First-principles data

Cs3Ca2NpS6 (space group C2/m) was studied in r²SCAN+rVV10, where its formation energy equals -1.86 eV per atom.

Within SCAN, NaCl-type strontium monotelluride is found to have a theoretical least direct gap of 2.86 eV. Experimentally, it has a smallest direct gap of 3.6 eV (optical spectroscopy).